Benchmark for hcp Sc

C13. Calculations give 16.6 GPa with r2SCAN0, 21.5 GPa with r2SCAN+D4, 18 GPa with HSE06, 17.6 GPa with PBE0, 33.6 GPa with LDA, 28.21 GPa with PBE, 33.09 GPa with PET-OMat-S (machine-learned potential), 17.9 GPa with r2SCANh, 29.8 GPa with PBEsol, 17.8 GPa with HSE06+D3, 20.6 GPa with B3LYP, 28.62 GPa with r2SCAN, 28.5 GPa with revTPSS and 24.16 GPa with PET-MAD-S 1.6 (machine-learned potential). Experiment gives 29.4 GPa (single crystal) and 29.5 GPa (single crystal, 300 K).

Highest zone-center phonon (calculated without LO-TO splitting). Calculations give 231.8 cm⁻¹ with WC, 232.5 cm⁻¹ with LDA, 236.2 cm⁻¹ with r2SCAN, 172.7 cm⁻¹ with SevenNet-0 (machine-learned potential), 190 cm⁻¹ with PET-OMAD-S (machine-learned potential), 226 cm⁻¹ with PET-OMat-S (machine-learned potential), 216.2 cm⁻¹ with vdW-DF2, 224 cm⁻¹ with MACE-MPA-0 (machine-learned potential), 186.2 cm⁻¹ with PET-MAD-S 1.6 (machine-learned potential), 235.4 cm⁻¹ with PBEsol, 226.4 cm⁻¹ with PW91 and 227.6 cm⁻¹ with PBE. In the lab it is 230.5 cm⁻¹ (inelastic neutron scattering).

Entropy at 300 K. Calculations give 34.01 J/(K mol Sc) with PBEsol, 34.72 J/(K mol Sc) with PET-OMAD-S (machine-learned potential) and 34.3 J/(K mol Sc) with r2SCAN. In the lab it is 34.6 J/(mol K) (standard entropy, 298.15 K, evaluated compilation) and 34.8 J/(mol K) (standard entropy, hexagonal, 298 K).

Lattice constant c. Calculations give 5.195 Å with r2SCAN, 5.315 Å with RPBE, 5.047 Å with revPBE+D3, 5.095 Å with optB86b-vdW, 5.229 Å with HSE06+D3, 5.34 Å with HSE06, 4.986 Å with LDA, 5.162 Å with PBE, 5.071 Å with PBE+D3, 5.307 Å with MS2, 5.082 Å with PBEsol, 5.332 Å with B3LYP, 5.337 Å with PBE0 and 5.177 Å with vdW-DF2. Measurements give 5.256 Å (hcp), 5.265 Å (hexagonal) and 5.27 Å (293 K).

Heat capacity at 300 K. Calculations give 25.1 J/(K mol Sc) with PBEsol, 24.5 J/(K mol Sc) with r2SCAN and 23.98 J/(K mol Sc) with PET-OMAD-S (machine-learned potential). In the lab it is 25.5 J/(mol K) (heat capacity, hexagonal, 273 K) and 25.52 J/(mol K) (heat capacity, 298.15 K).

Volume. Calculations give 22.53 Å³/atom with LDA, 23.63 Å³/atom with PBEsol+U, 24.97 Å³/atom with BLYP, 24.89 Å³/atom with SCAN, 23.75 Å³/atom with vdW-DF3-opt2, 25.01 Å³/atom with r2SCANh, 24.42 Å³/atom with BEEF-vdW, 23.98 Å³/atom with optB88-vdW, 24.64 Å³/atom with PBE, 23.64 Å³/atom with PBEsol, 24.1 Å³/atom with TPSS, 25.71 Å³/atom with HISS, 24.95 Å³/atom with r2SCAN and 25.03 Å³/atom with PBE0. In the lab it is 24.81 Å³/atom (diffraction).

Thermal expansion at 300 K. Calculations give 9.9 10⁻⁶/K with r2SCAN, 8.456 10⁻⁶/K with PET-OMAD-S (machine-learned potential) and 8.889 10⁻⁶/K with PBEsol. Experiment gives 10.2 10⁻⁶/K (polycrystal, 295 K, CRC Handbook value), 10 10⁻⁶/K, 10.26 10⁻⁶/K (hcp (α), 298 K, average over directions) and 10.1 10⁻⁶/K (293 K).

Lattice constant a. Calculations give 3.293 Å with optB88-vdW, 3.269 Å with PBE+D3, 3.228 Å with HSE06+D3, 3.335 Å with revPBE, 3.291 Å with PBE0, 3.277 Å with r2SCAN+D4, 3.29 Å with r2SCAN0, 3.32 Å with PBE, 3.231 Å with LDA, 3.298 Å with B3LYP, 3.294 Å with HSE06, 3.329 Å with r2SCAN, 3.277 Å with PBEsol and 3.315 Å with LAK. In the lab it is 3.31 Å (293 K), 3.309 Å (α, 298 K), 3.309 Å (α, hcp) and 3.308 Å (hcp, 298 K).

Shear modulus. Calculations give 33.6 GPa with optB86b-vdW, 41.2 GPa with HSE06, 34.81 GPa with PET-MAD-S 1.6 (machine-learned potential), 43.8 GPa with PBE0, 34 GPa with vdW-DF-cx, 30.5 GPa with vdW-DF2, 28.41 GPa with MACE-MPA-0 (machine-learned potential), 34.4 GPa with PBEsol, 32.8 GPa with rVV10, 45.7 GPa with HSE06+D3, 29.24 GPa with r2SCAN, 24.59 GPa with PET-OMat-S (machine-learned potential), 31.77 GPa with PBE and 36.8 GPa with LDA. Measurements give 29 GPa (polycrystal, 296 K), 28.8 GPa (296 K, low reliability) and 29.7 GPa (α).

C44. Calculations give 29.19 GPa with PBE, 33.6 GPa with revPBE, 41.8 GPa with PBE0, 30.9 GPa with optB88-vdW, 35.8 GPa with r2SCAN+D4, 28.55 GPa with MACE-MPA-0 (machine-learned potential), 40.1 GPa with HSE06, 31.5 GPa with rev-vdW-DF2, 32.44 GPa with PBEsol, 31.5 GPa with optB86b-vdW, 34.7 GPa with LDA, 26.95 GPa with r2SCAN, 39.6 GPa with MS2 and 31.7 GPa with vdW-DF-cx. Measurements give 27.7 GPa (α, hcp, 300 K).